Simulation summary

rutile tin(IV) oxide [P4_2/mnm] by LAK => mean atomic volume 12.2 Å³ per atom [expt.: volume = 11.91 Å³/atom (diffraction)]
orthorhombic lanthanum indium oxide [Pnma] by r²SCAN => calculated density 7.12 g/cc, E_hull (compound itself excluded from the hull) -31 meV per atom, atomization energy per atom 5.77 eV/atom
TiH2 [P42/mnm] by GGA-PBEsol => min. optical phonon freq. at Γ (imag. as negative) -596.5 1/cm
NbWCN [P3m1] by AM05 => mean atomic volume 10.6 Å³ per atom
Ag2AlBS4 [I-4] by r²SCAN => mean atomic volume 18.6 Å³ per atom
HfTiGe2Si2 [C2], (100) surface, 6.5 Å film by LDA => WF 4.21 eV
AgInTe2 (silver indium ditelluride) [Ibam] by r2SCAN+rVV10 => formation energy -0.28 eV/atom [expt.: AgInTe2 (I-42d): formation enthalpy = -115 kJ/mol (at 298 K, by electromotive force measurements)]
Ba2HfSnO6 [Fm-3m] by r2SCAN with independent particles and HSE06's gap => IPA optical dielectric constant 3.94, Abbe number 45.1, variation of the optical absorption onset with polarisation 0.00 eV, α at λ = 589 nm 0.00 per μm
antifluorite disodium telluride, external pressure of 4 GPa by GGA-PBEsol => GH 11.75 GPa, E_Hill 31.80 GPa, stiffness matrix element C11 49.62 GPa, stiffness matrix element C12 29.58 GPa, stiffness matrix element C44 13.06 GPa
bcc columbium by GGA-PBEsol => mean atomic volume 17.5 Å³ per atom [expt.: volume = 18.07 Å³/atom (diffraction)]
TlCuSe [Pnma] by HSE => computed direct band gap 0.98 eV
D019 Co3Pt by GGA-PBE => largest local moment 1.85 μ_B, magnetization 1.35 T, spin polarization ratio at the Fermi energy (absolute value) 49 %, ferromagnetic stabilization energy relative to the lowest competing magnetic order 85 meV per magnetic atom [expt.: saturation magnetisation = 1.382 T (hexagonal)]
layered antiperovskite Li7O2Br3 [I4/mmm] by HSE => computed direct band gap 6.23 eV
LaAl2Ge2 [P-3m1] by r2SCAN+rVV10 => calculated density 5.04 g/cc, E_hull (compound itself excluded from the hull) -30 meV per atom, atomization energy per atom 4.52 eV/atom, density of states at the Fermi energy 0.35 per eV per atom
GeSi3 [P-4m2], (110) plane strained biaxially by +3.6%, remaining dimensions unchanged by r²SCAN => average nearest-neighbor distance 2.427 Å, shortest Ge–neighbor distance in the first coordination shell 2.452 Å, maximum first-shell Ge–neighbour separation r_max 2.452 Å
NbTiMo [I4mm] by r²SCAN => min. optical phonon freq. at Γ (imag. as negative) 127.9 1/cm
KLiSc2Se4 [Cmcm] by r2SCAN+rVV10 => formation energy -1.80 eV/atom
Na2Ag2SnS4 [Ibam] by r2SCAN+rVV10 => calculated density 4.08 g/cc, atomization energy per atom 3.35 eV/atom
Ca2ZrSnO6 [P21/c] by GGA-PBE => computed band gap Eg 3.93 eV
U2O3 (uranium(III) oxide) [P-3m1] by r²SCAN => mean atomic volume 15.1 Å³ per atom
WOsB4 [P-6m2] by r²SCAN => formation energy -0.30 eV/atom
Be (beryllium) [P6_3/mmc] by GGA-PBE => average DOS within approximately ±0.2 eV of the Fermi level 0.055 states/eV per atom, direction-averaged Drude plasma frequency 5.714 eV, ħω_p,ab 6.119 eV, free-carrier plasma energy in the c direction 4.803 eV, bulk resistivity × MFP, directional mean 19.11 10⁻¹⁶ Ω m², product of resistivity and electron mean free path in the ab plane 17.04 10⁻¹⁶ Ω m²
Tl2SnF6 [P-3m1] by GGA-PBEsol => formation energy -2.22 eV/atom
Cs6Ca5In4Cl20 [P1] by r2SCAN+rVV10 => calculated density 3.06 g/cc, E_hull (compound itself excluded from the hull) 62 meV per atom, atomization energy per atom 3.74 eV/atom